Simulation summary

compound	space group	theory	result	experiment
Hf2Al	P-62m	HSE06 hybrid DFT	C33 205.5 GPa; C44 99.05 GPa; Poisson's ratio from the Hill-averaged bulk and shear moduli 0.217; longitudinal acoustic velocity (polycrystalline average) 4.582 km s⁻¹; S-wave velocity of the polycrystalline material 2.753 km s⁻¹; elastic Debye temperature θD 331.3 K	-
Sc3Ag2Zn	P4/mmm, tetragonal	HSE06 hybrid DFT	C33 112.0 GPa; C44 58.26 GPa; Poisson's ratio from the Hill-averaged bulk and shear moduli 0.278; longitudinal acoustic velocity (polycrystalline average) 4.888 km s⁻¹; S-wave velocity of the polycrystalline material 2.709 km s⁻¹; elastic Debye temperature θD 332.2 K	-
rock-salt LaTe	Fm-3m	DFT-LDA	C33 173 GPa; C44 8.2 GPa; C66 8.2 GPa	-
YTi3B8	P6/mmm, hexagonal	r2SCAN meta-GGA	C33 406.2 GPa; C44 223.1 GPa; maximum zone-centre phonon frequency ω_max of the modelled cell 912.8 cm-1; mixing enthalpy with respect to P6/mmm YB2 and P6/mmm TiB2 91.50 meV/atom; Poisson's ratio from the Hill-averaged bulk and shear moduli 0.124; longitudinal acoustic velocity (polycrystalline average) 10.67 km s⁻¹	-
MgScGe2	P4/mmm, tetragonal	DFT (PBEsol)	C33 150.1 GPa; C44 27.45 GPa; polarization-averaged intraband plasma energy 6.865 eV; intraband plasma energy for polarisation parallel to the basal plane 7.353 eV; c-axis Drude plasma frequency 5.768 eV; product of resistivity and electron mean free path, averaged over directions 8.984 10⁻¹⁶ Ω m²	-
Cd3Mg3S5Te	P3m1	DFT (PBEsol)	C33 83.36 GPa; C44 13.89 GPa; Poisson's ratio from the Hill-averaged bulk and shear moduli 0.363; longitudinal acoustic velocity (polycrystalline average) 4.431 km s⁻¹; S-wave velocity of the polycrystalline material 2.054 km s⁻¹; elastic Debye temperature θD 235.5 K	-
K2H6GeO6	R-3	DFT (PBEsol)	C33 61.34 GPa; C44 27.99 GPa; Poisson's ratio from the Hill-averaged bulk and shear moduli 0.331; longitudinal acoustic velocity (polycrystalline average) 4.618 km s⁻¹; S-wave velocity of the polycrystalline material 2.322 km s⁻¹; elastic Debye temperature θD 366.6 K	-
Nb3RuMo4	P4/mmm, tetragonal	r2SCAN meta-GGA	C33 374.9 GPa; C44 65.58 GPa; Poisson's ratio from the Hill-averaged bulk and shear moduli 0.358; longitudinal acoustic velocity (polycrystalline average) 5.876 km s⁻¹; S-wave velocity of the polycrystalline material 2.761 km s⁻¹; elastic Debye temperature θD 365.4 K	-
Al6Sn5	R-3c, rhombohedral	DFT (PBEsol)	C33 121.0 GPa; C44 27.65 GPa; Poisson's ratio from the Hill-averaged bulk and shear moduli 0.265; longitudinal acoustic velocity (polycrystalline average) 4.573 km s⁻¹; S-wave velocity of the polycrystalline material 2.585 km s⁻¹; elastic Debye temperature θD 294.0 K	-
Sr2ZnS2F2	P-4m2, tetragonal	DFT (PBEsol)	C33 89.24 GPa; C44 42.14 GPa; Poisson's ratio from the Hill-averaged bulk and shear moduli 0.264; longitudinal acoustic velocity (polycrystalline average) 5.110 km s⁻¹; S-wave velocity of the polycrystalline material 2.895 km s⁻¹; elastic Debye temperature θD 362.0 K	-
caesium silver bismuth bromide double perovskite	-	rev-vdW-DF2	C33 44.3 GPa; C44 7.5 GPa; C66 7.5 GPa	C44 8.56 GPa (single crystal, inelastic X-ray scattering)
indium monophosphide	-	r2SCAN+D4	C33 99.8 GPa; C44 46.2 GPa; C66 46.2 GPa	C44 45.6 GPa
orthorhombic lanthanum gallium oxide	-	AM05	C33 305 GPa; C44 92.7 GPa; C66 96.6 GPa	-
antifluorite Na2S	Fm-3m	BEEF-vdW	C33 55.8 GPa; C44 19.3 GPa; C66 19.3 GPa	C44 21.3 GPa (antifluorite)
Sr4PdAg3	R-3m, rhombohedral	DFT (PBEsol)	C33 62.61 GPa; C44 16.48 GPa; Poisson's ratio from the Hill-averaged bulk and shear moduli 0.297; longitudinal acoustic velocity (polycrystalline average) 3.166 km s⁻¹; S-wave velocity of the polycrystalline material 1.701 km s⁻¹; elastic Debye temperature θD 187.9 K	-
NaCl-type ytterbium(II) sulfide	-	DFT-LDA	C33 221 GPa; C44 43.6 GPa; C66 43.6 GPa	-